Mn
Atomic electron affinity: no stable anion

Cr
Atomic electron affinity: 65 kJ/mol

At
Atomic electron affinity: 233 kJ/mol

Au
Atomic electron affinity: 223 kJ/mol